Computed values

When rhombohedral NbTaLiNaO₆ (space group R3, rhombohedral) is calculated with PBEsol, the energy of formation is -2.66 eV per atom. When rhombohedral In₂Cs₃Cl₉ (space group R3̄c, rhombohedral) is calculated with r²SCAN+rVV10, the energy of formation is -1.94 eV per atom. When cubic Al₃RbGe₃ (space group Pm3̄n, cubic) is calculated with r²SCAN+rVV10, the energy of formation is -0.04 eV per atom. We ran r²SCAN+rVV10 on monoclinic Mo₂Ag₂O₇ (space group P2₁/c, monoclinic) and found that its energy of formation is -1.58 eV per atom. We ran r2SCAN on orthorhombic Fe₂Mn₄Si₂B (space group Amm2, orthorhombic) and found that its energy of formation is -0.32 eV per atom. When Heusler InTiNi₂ is calculated with r2SCAN, the energy of formation is -0.37 eV per atom. As measured, it has a formation enthalpy of -114 kJ/mol (298 K, direct reaction calorimetry). When AlB2-type NbB2 (space group P6/mmm) is calculated with PBEsol, the energy of formation is -0.79 eV per atom. In experiments on NbB2 (P6/mmm), the formation enthalpy is -219 kJ/mol (298 K, calorimetry). We ran PBE+rVV10L on rhombohedral Nb₃Ta₂ (space group R3̄m, rhombohedral) and found that its energy of formation is -0.01 eV per atom. We ran PBE+D3(BJ) on cubic GaSb (space group Pa3̄, cubic) and found that its energy of formation is -0.05 eV per atom. As measured, GaSb (zincblende, F-43m) has a formation enthalpy of -44 kJ/mol (298 K). When tetragonal Hg₃SCNCl₂ (space group I4/mmm, tetragonal) is calculated with r2SCAN, the energy of formation is -0.25 eV per atom. When CsCl (space group F-43m) is calculated with PBE, the energy of formation is -1.93 eV per atom. Experimentally, CsCl (cesium chloride structure, Pm-3m) has a formation enthalpy of -103 kcal/mol. We ran PBEsol on TaW2 (space group P-3m1) and found that its energy of formation is -0.09 eV per atom. When trigonal AuNa₃F₄ (space group P3̄m1, trigonal) is calculated with HSE06, the energy of formation is -2.30 eV per atom. We ran r²SCAN+rVV10 on orthorhombic InZnSbTe (space group Pmn2₁, orthorhombic) and found that its energy of formation is -0.34 eV per atom. We ran r²SCAN+rVV10 on orthorhombic Be₄Si₂O₉H₂ (space group Imm2, orthorhombic) and found that its energy of formation is -2.65 eV per atom. We ran PBE on cubic Al₇Pt₄Ni₅ (space group P4̄3m, cubic) and found that its energy of formation is -0.73 eV per atom. When tetragonal NiFeTa₄B₄ (space group P4/mnc, tetragonal) is calculated with r2SCAN, the energy of formation is -0.69 eV per atom. When rhombohedral CdSrGe₂O₆ (space group R3, rhombohedral) is calculated with HSE06, the energy of formation is -1.85 eV per atom. When cubic FeVGe (space group F4̄3m, cubic) is calculated with r2SCAN, the energy of formation is -0.12 eV per atom. When Ca2NI (space group R-3m) is calculated with r2SCAN, the energy of formation is -1.38 eV per atom. When tetragonal VF₃ (space group P4₂/mnm, tetragonal) is calculated with r2SCAN, the energy of formation is -3.23 eV per atom. As measured, VF3 (R-3c) has a formation enthalpy of -1297 kJ/mol (298.15 K). We ran PBE on tetragonal AuRbI₂ (space group I4̄2d, tetragonal) and found that its energy of formation is -0.76 eV per atom. When hexagonal Be₃Fe (space group P6₃/mmc, hexagonal) is calculated with r2SCAN, the energy of formation is -0.10 eV per atom. When monoclinic Na₂Te₂O₅ (space group C2/c, monoclinic) is calculated with r²SCAN+rVV10, the energy of formation is -1.49 eV per atom.